DFT results

| Crystal | Space group | System | Functional | Remark | Result | lab value |
|---|---|---|---|---|---|---|
| tetragonal Sc₄Ir₃Pt | P4/mmm | - | r2SCAN | - | elastic tensor component C11 268 GPa; elastic tensor component C12 102 GPa; elastic tensor component C13 143 GPa; elastic tensor component C33 234 GPa; elastic tensor component C44 79.7 GPa; elastic tensor component C66 73.3 GPa | - |
| CdZnO2 | P3m1 | at 300 K | r2SCAN | - | percentage ratio of third-order to harmonic forces under classical thermal sampling 23; four-phonon share of heat-carrying phonon scattering in per cent 18; coherences' conductivity κC as a percentage of total lattice thermal conductivity 1 | - |
| trigonal Pt₂SSe₂Te | P3m1 | - | optB88-vdW | - | E_form -0.4 eV atom⁻¹ | - |
| orthorhombic Sc₂Al₃(111) surface | Fdd2 | - | r2SCAN+rVV10 | - | surface formation energy 1.6 J/m2 | - |
| monoclinic BaCaAg | P2₁/c | - | r2SCAN | - | V/N 38 Å3/atom | - |
| triclinic La₂MgCrO₆ | P1̄ | - | r2SCAN+U shifted to the HSE06 gap | - | principal refractive index at 589 nm (axis inclined 38° to c) 2.13; n(589 nm) at 25° from the a axis 2.29; refractive index for 589 nm light polarised at an angle of 27° to the b-axis 2.31 | - |
| rhombohedral Ca₂AuO₂Br | R3̄m | (0001) plane strained biaxially by -1.5% | SevenNet-0 (machine-learned potential) | - | V/N 20 Å3/atom | - |
| hexagonal Ni₂AsSe₂ | P6₃/mmc | - | r2SCAN+rVV10 | - | exfoliation energy per unit area 31.2 meV/Å^2; E_exfoliation 70 meV atom⁻¹; single-layer electronic density of states at the Fermi energy 0.46 per eV per atom; work function of the layer 5.36 eV; overall nucleus-to-nucleus thickness of the 2D sheet 4.84 Å | - |
| 4H-SiC | - | - | PBEsol on HSE06 bands+SOC | - | orientation-averaged electron mobility at 300 K 1245 cm²/(V s); basal-plane component of the electron mobility tensor at 300 K 1175 cm²/(V s); μn (∥ c, T = 300 K) 1385 cm²/(V s); mean mobility of electrons parallel to the strained plane at T = 300 K 1175 cm²/(V s); μn (300 K, normal to strain plane) 1385 cm²/(V s); μh (300 K, directional average) 126.9 cm²/(V s) | electron mobility = 900 cm²/(V s) (4-layer polytype, 300 K, handbook's upper value for pure samples), electron mobility = 950 cm²/(V s) (4H, in the basal plane), electron mobility = 1000 cm²/(V s) (4H, along c, 298 K, light doping, 1e14 cm-3), hole mobility = 120 cm²/(V s) (4-layer polytype, 300 K, handbook's upper value for pure samples) |
| orthorhombic Mn₃CoSb₅ | Cmc2₁ | - | r2SCAN+rVV10 | - | crystallographic density Dx 7.46 g/cc; decomposition energy (negative if stable) 77 meV atom⁻¹; cohesive energy per atom 3.39 eV atom⁻¹; DOS at the Fermi level 0.40 per eV per atom | - |
| cubic NbFe₄Zn | F4̄3m | - | r2SCAN | - | perceptual lightness L* 81; color coordinate a* -1; CIE 1976 b* coordinate 5; chroma C* 5 | - |
| Er5Ga3 on InGaP2(001) | - | - | r2SCAN | - | specific interface energy γi -2.15 J/m2 | - |
| triclinic C₁₆H₃₂N₈O₄PtS₄ | P1̄ | - | r2SCAN+rVV10 | - | electron effective mass at 14° from c* 7.8 mₑ; me* (15° from [11̄0]) 16 mₑ; me* (16° from [110]) 33 mₑ | - |
| A-La₂O₃ | - | shear strain of +5.4% between the [11̄00] and [0001] directions | sX-LDA | - | theoretical minimum direct band gap 5.094 eV | La2O3 (C-form, Ia-3): optical gap = 5.6 eV (film, onset of strong absorption, UV absorption edge) |
| Ra2CmO4 | Pbam | - | r2SCAN | - | abs(ms) on Cm (SOC) 5.31 μB | - |
| P-3m1 La2O3(0001) on P-3m1 La2O2S(0001) | - | - | r2SCAN+rVV10 | - | work of separation W_sep 2.14 J/m2; shortest interfacial contact distance 2.39 Å; interfacial dipole -0.226 eV | - |
| monoclinic InSnF₃ | Cm | - | r2SCAN+rVV10 | - | shear modulus 7.8 GPa; elastic modulus 18.8 GPa; transverse contraction ratio 0.21; crystallographic density Dx 5.01 g/cc; modulus of hydrostatic compression 9.3 GPa; universal elastic anisotropy (AU) 14 | - |
| CaAc2NpO6 | P21/c | - | r2SCAN+U | - | energy above hull (E_hull) 31 meV atom⁻¹; crystallographic density Dx 8.36 g/cc | - |
| BaMnSe3 | P63/mmc | - | r2SCAN+rVV10 | - | volume dependence of the magnetic moment, ∂ln m/∂ln V 0.39; modulus of hydrostatic compression 44.7 GPa | - |
| rhombohedral CdGa₄P₄S | R3m | Si-for-Ga substitution (Si_{Ga}), Wyckoff 3a (0, 0, 0.4), at the chemical potential limit that most favors the defect | r2SCAN with HSE06 band edges | - | energy of formation for net charge +1 with the electron chemical potential at the VBM -1.09 eV; energy of formation for net charge 0 with the electron chemical potential at the VBM 1.25 eV; energy of formation for net charge -1 with the electron chemical potential at the VBM 3.71 eV | - |
| monolayer Bi2Se3 on RhTe2 | - | - | r2SCAN+rVV10 | - | rigid work of separation 0.319 J/m2; interfacial separation d_int 3.145 Å; WF of the contact 5.194 eV | - |
| monoclinic Ba₂CaAg₂S₄ | C2/m | - | r2SCAN+rVV10 | - | rate of change of the band gap with pressure 14.4 meV/GPa; theoretical band-gap deformation potential dE_g/d ln V -0.81 eV; theoretical aV (lowest direct gap) -0.81 eV; modulus of hydrostatic compression 56.7 GPa | - |
| monoclinic MoPO₄·H₂O | C2/c | - | r2SCAN | not an altermagnet | maximum spin polarization of the current over all directions 0.00 %; maximal altermagnetic spin-splitting energy 0.00 eV; average AM spin splitting 0.000 eV | - |
| hexagonal La₃FeAl₃Si₂ | P6̄2m | - | r2SCAN+SOC | - | La orbital moment for magnetization along the b axis -0.002 μB | - |
| cubic MgRh₂O₄(100) on cubic SrS(100) | - | - | r2SCAN+rVV10 with HSE06 band edges | - | valence-band edge of the film above that of the substrate 0.378 eV; conduction-band edge of the film above that of the substrate 0.0791 eV | - |
| monoclinic AuO | C2/m | - | r2SCAN+rVV10 | - | elastic tensor component C44 34.0 GPa; elastic tensor component C55 10.9 GPa; elastic tensor component C66 1.0 GPa; elastic tensor component C15 -12.2 GPa; elastic tensor component C25 -3.7 GPa; elastic tensor component C35 -18.8 GPa | - |
| MnSeS | R3m | - | r2SCAN+rVV10 shifted to the HSE06 gap | - | ordinary refractive index at 589 nm 4.21; refractive index along the c axis at 589 nm 3.64 | - |
| cubic MgCu₂ | Fd3̄m | geometry optimized with r2SCAN | RPA | - | bulk modulus 95 GPa | bulk modulus = 88.8 GPa (single crystal, 200 K, adiabatic, from single-crystal elastic constants) |
| monoclinic Fe(H₂PO₄)₂·2H₂O | P2₁/c | - | r2SCAN+U+rVV10 | - | energy above hull (E_hull) 0.0 meV atom⁻¹; crystallographic density Dx 2.53 g/cc | - |
| monoclinic Rb₃Ce₂HfSe₆ | C2/m | - | r2SCAN+rVV10 | - | magnitude of the spin contribution to the cerium magnetic moment in the presence of SOC 1.09 μB; magnitude of the spin contribution to the hafnium magnetic moment in the presence of SOC 0.17 μB | - |
| fluor-topaz (Al₂SiO₄F₂) | - | - | r2SCAN | - | electron polaron coupling constant α 1.88; binding energy of the electron polaron 191 meV; electron polaron mass 0.66 mₑ; hole Fröhlich coupling constant 4.91; hole polaron binding energy 526 meV; average LO phonon energy 99 meV | - |
| cubic Sr₃SnO(110) on top of cubic ZnSe(110) | - | - | r2SCAN+rVV10 | - | shortest interfacial contact distance 2.46 Å; interfacial dipole -2.17 eV | - |